First-principles data

Within r2SCAN+U, MgMnGe3O8 (P6_3mc) is found to have a modulus of rigidity of 68 GPa and a Young's modulus of 179 GPa. Within r2SCAN+rVV10, LiCrP2S6 (C2/c) is found to have a modulus of rigidity of 17.5 GPa, a Young's modulus of 42.8 GPa, a Poisson's coefficient ν of 0.22, a mass per unit volume of 2.55 g/cm^3, a B of 20.9 GPa and an elastic anisotropy (universal index) of 3.5. CaSn2O4 (Imma) was studied in DFT (r2SCAN), where its modulus of rigidity equals 19 GPa and its Young's modulus equals 53 GPa. Ag4GeP10 (R3m) was studied in DFT (r2SCAN), where its modulus of rigidity equals 34.6 GPa, its Young's modulus equals 89.0 GPa, its Poisson's coefficient ν equals 0.28, its mass per unit volume equals 4.57 g/cm^3, its B equals 68.7 GPa and its elastic anisotropy (universal index) equals 0.89. As measured, In2S3 (I41/amd) has a density of 4.63 g/cm³ and a bulk modulus of 57 GPa (powder, 300 K, synchrotron X-ray diffraction in a diamond anvil cell). In2S3 (Fddd) was studied in DFT (r2SCAN), where its modulus of rigidity equals 30.6 GPa, its Young's modulus equals 76.6 GPa, its Poisson's coefficient ν equals 0.25, its mass per unit volume equals 4.69 g/cm^3, its B equals 51.4 GPa and its elastic anisotropy (universal index) equals 0.14. Bi12NiIn3O28 (P1) was studied in DFT (r2SCAN), where its modulus of rigidity equals 46 GPa and its Young's modulus equals 119 GPa. KSb2Se4 (P-1) was studied in r2SCAN+rVV10, where its modulus of rigidity equals 9 GPa and its Young's modulus equals 25 GPa. Within DFT (r2SCAN), Ti8BiSb2 (C2/m) is found to have a modulus of rigidity of 46.0 GPa, a Young's modulus of 120 GPa, a Poisson's coefficient ν of 0.30, a mass per unit volume of 6.68 g/cm^3, a B of 100 GPa and an elastic anisotropy (universal index) of 1.9. TbNiGa4 (Cmcm) was studied in DFT (r2SCAN), where its modulus of rigidity equals 53.5 GPa, its Young's modulus equals 136 GPa, its Poisson's coefficient ν equals 0.27, its mass per unit volume equals 8.18 g/cm^3, its B equals 98.6 GPa and its elastic anisotropy (universal index) equals 0.25. Within DFT (r2SCAN), Pt3In5 (I4/m) is found to have a modulus of rigidity of 35 GPa and a Young's modulus of 97 GPa. Within DFT (r2SCAN), Ge2ReO6 (P-31m) is found to have a modulus of rigidity of 143 GPa and a Young's modulus of 362 GPa. Bi3Te2Se (P-3m1) was studied in DFT (r2SCAN), where its modulus of rigidity equals 14 GPa and its Young's modulus equals 35 GPa.